## orthorhombic zirconium titanium nitride (Zr3TiN4) (Cmmm)
PET-OMat-S (machine-learned potential) results
formation energy: -1.77 eV per atom

## tetragonal ScBa2O3I (P4/nmm)
HSE06+D3 results
formation energy: -3.08 eV per atom

## trigonal zirconium platinum selenide (ZrPt2Se6) (P-3m1)
DFT (PBE) results
remark: doubtful: it includes the strain energy of another functional's geometry
formation energy: -0.69 eV per atom

## monoclinic rubidium silver selenide (RbAg3Se2) (C2/m)
DFT (r2SCAN) results
formation energy: -0.52 eV per atom

## monoclinic zirconium chromium iron germanide (Zr2CrFeGe2) (P21/m)
DFT (r2SCAN) results
formation energy: -0.59 eV per atom

## trigonal NbTa3B4S2 (P3m1)
r2SCAN+rVV10 results
formation energy: -0.75 eV per atom

## SrZrSe2S (Pnma)
r2SCAN+rVV10 results
formation energy: -1.98 eV per atom

## Sc2CrBe3 (R-3m), no spin
DFT (r2SCAN) results
formation energy: 0.07 eV per atom

## cubic scandium phosphide (ScP3) (Im-3)
DFT (r2SCAN) results
formation energy: -0.56 eV per atom

## MgAuF5 (P-1)
DFT (r2SCAN) results
formation energy: -2.31 eV per atom

## Au3TeI (P21/m)
r2SCAN+rVV10 results
formation energy: 0.04 eV per atom

## rhombohedral Fe2N2H6S3 (R32)
DFT (r2SCAN) results
formation energy: -0.42 eV per atom

## hexagonal lutetium cobalt germanide (Lu2Co9Ge8) (P6/mmm)
DFT (r2SCAN) results
formation energy: -0.28 eV per atom

## orthorhombic NaHF2 (Pnnm)
DFT (r2SCAN) results
formation energy: -2.39 eV per atom
measured: NaHF2 (R-3m): formation enthalpy -920.5 kJ/mol (298.15 K, evaluated thermochemical table)

## trigonal lithium scandium arsenide (Li3ScAs2) (P-3m1)
DFT (r2SCAN) results
formation energy: -1.05 eV per atom

## rhombohedral iron chromium oxide (Fe3CrO6) (R3)
r2SCAN+U results
formation energy: -1.86 eV per atom

## tetragonal calcium copper iron nitride (Ca3Cu2FeN4) (P-4m2)
DFT (r2SCAN) results
formation energy: -0.58 eV per atom

## monoclinic lithium magnesium chloride (LiMgCl3) (C2/m)
r2SCAN+rVV10 results
formation energy: -2.17 eV per atom

## trigonal potassium yttrium iridium oxide (K3YIr2O9) (P-3m1)
hybrid DFT (HSE06) results
formation energy: -1.43 eV per atom

## rhombohedral titanium tungsten carbide (TiW2C3) (R-3m)
DFT (r2SCAN) results
formation energy: -0.38 eV per atom

## tetragonal tantalum silicide (TaSi2) (I4/mmm)
DFT (r2SCAN) results
formation energy: -0.38 eV per atom
measured: TaSi2 (hexagonal, P6222): formation enthalpy -119.2 kJ/mol

## monoclinic NbSeCl3 (P2/c)
DFT (PBE) results
formation energy: -1.18 eV per atom

## orthorhombic cesium cobalt sulfide (CsCo2S3) (Cmcm)
DFT (r2SCAN) results
formation energy: -0.74 eV per atom

## trigonal magnesium zinc nitride (Mg2ZnN2) (P3m1)
r2SCANh results
formation energy: -0.59 eV per atom

## tetragonal barium gold germanide (BaAu3Ge) (P4mm)
DFT (r2SCAN) results
formation energy: -0.56 eV per atom

## triclinic MnCa2SbO6 (P-1)
r2SCAN+U results
formation energy: -2.54 eV per atom

## trigonal potassium gallium molybdenum oxide (KGaMo2O8) (P-3m1)
DFT (r2SCAN) results
formation energy: -2.17 eV per atom

## monoclinic iron fluoride (FeF3) (P21)
r2SCAN+U results
formation energy: -2.60 eV per atom
measured: FeF3 (trigonal, R-3c): formation enthalpy -1042 kJ/mol

## Ba2Fe2Al2H13 (P3m1)
DFT (r2SCAN) results
formation energy: -0.31 eV per atom

## orthorhombic tungsten molybdenum selenide (WMoSe4) (Pmma)
r2SCAN+D4 results
formation energy: -0.69 eV per atom

## LiIO2F2 (P21)
r2SCAN+rVV10 results
formation energy: -1.54 eV per atom

## C15 MgZn2 (Fd-3m)
PET-MAD-S 1.6 (machine-learned potential) results
formation energy: -0.17 eV per atom
measured: MgZn2 (P63/mmc): formation enthalpy -32.7 kJ/mol (298 K, tin solution calorimetry)